We ran r2SCAN, for the best-conducting or the mean polarisation on HfTe3 [#11] and found that its lowest plasmon energy (best-conducting or mean polarization) is 18.07 eV.
We ran PBE on GaYN2 [#115] and found that its formation energy per atom is -0.76 eV/atom.
We ran r2SCAN on Ru2Ir2B3 [#194] and found that its crystallographic density D_x is 13.52 g/cc, its cohesion energy is 6.75 eV/atom and its density of states at the Fermi level is 0.50 per eV per atom.
When LaCuSi [#194] is calculated with LDA, the formation energy per atom is -0.60 eV/atom.
We ran phonons alone in r2SCAN, at 300 K on Rh3BeZnSi [#156] and found that its r2SCAN electron mean free path at 300 K is 39.0 nm.
We ran SevenNet-l3i5+D3(BJ) (machine-learned potential) on an isolated sheet of BiSbI6 (under an in-plane biaxial strain of +0.8%) and found that its lowest optical phonon frequency at Γ (imaginary shown as negative) is 29.17 cm^-1.
We ran r2SCAN on YCo5 [P6/mmm] and found that its magnetic moment per atom is 1.32 μB/atom. Experimentally, YCo5 (P6/mmm) has a saturation moment per atom of 1.402 μB (CaCu5 type hexagonal, single crystal, 4 K, SQUID magnetometry).
We ran r2SCAN on K2IrF6 [#164] and found that its V/N is 14.7 Å³/atom. Experiment gives it a volume of 15.00 Å³/atom (diffraction).
When Sc2GaAl [Amm2] is calculated with r2SCAN, the calculated band-gap energy is 0.00 eV.
We ran r2SCAN on Na3PdC2 [#162] and found that its V/N is 21.9 Å³/atom.
When Li3Cu2Be [#12] is calculated with PBEsol with the coupling to phonons, the Sommerfeld constant γ is 6.82 mJ/(mol K²).
When CsRbP2H4 [#6] is calculated with HSE06, the calculated smallest valence-to-conduction band separation at the same k-point is 2.87 eV, the crystallographic density D_x is 2.31 g/cc and the energy relative to competing phases is 4 meV atom⁻¹.